rock-salt YN (Fm-3m): calculated and measured properties

### Direct gap
| source | value | notes |
|---|---|---|
| experiment | 1.45 eV | smallest direct gap, powder, optical absorption edge |
| GW (G₀W₀@PBE) | 1.09 eV | calculated |
| GW (G₀W₀@r2SCAN) | 1.27 eV | calculated |
| QSGW, on the r2SCAN structure | 2.22 eV | calculated |
| M08-HX | 3.93 eV | calculated |
| G₀W₀@r2SCAN, on the r2SCAN structure | 1.57 eV | calculated |
| DFT (r2SCAN) | 0.98 eV | calculated |
| HSE06, on the r2SCAN structure | 1.56 eV | calculated |
| DFT-PBE | 0.60 eV | calculated |
| DFT-PBEsol | 0.45 eV | calculated |
| MS2 | 0.80 eV | calculated |
| GLLB-SC | 1.97 eV | calculated |
| GW (G₀W₀@PBEsol) | 1.15 eV | calculated |
| GW (G₀W₀@LDA) | 1.26 eV | calculated |
| PBE0 | 2.22 eV | calculated |

### Band gap
| source | value | notes |
|---|---|---|
| experiment | 1.5 eV | - |
| DFT-PBEsol | 0.08 eV | calculated |
| hybrid DFT (HSE06) | 1.09 eV | calculated |
| DFT (LDA) | 0.00 eV | calculated |
| rVV10 | 0.25 eV | calculated |
| PBE0 | 1.75 eV | calculated |
| GW (G₀W₀@PBEsol) | 0.71 eV | calculated |
| DFT (r2SCAN) | 0.59 eV | calculated |
| GW (G₀W₀@HSE06) | 1.15 eV | calculated |
| G₀W₀@HSE06, on the r2SCAN structure | 1.42 eV | calculated |
| vdW-DF-cx | 0.14 eV | calculated |
| GW (G₀W₀@r2SCAN) | 0.83 eV | calculated |
| GW (G₀W₀@PBE) | 0.63 eV | calculated |
| DFT-PBE | 0.21 eV | calculated |
| GW (G₀W₀@LDA) | 0.84 eV | calculated |

### Entropy at 300 K
| source | value | notes |
|---|---|---|
| experiment | 37.67 J/(mol K) | standard entropy, 298 K |
| PET-OMAD-S (machine-learned potential) | 42.86 J/(K mol YN) | calculated |
| DFT-PBEsol | 41.92 J/(K mol YN) | calculated |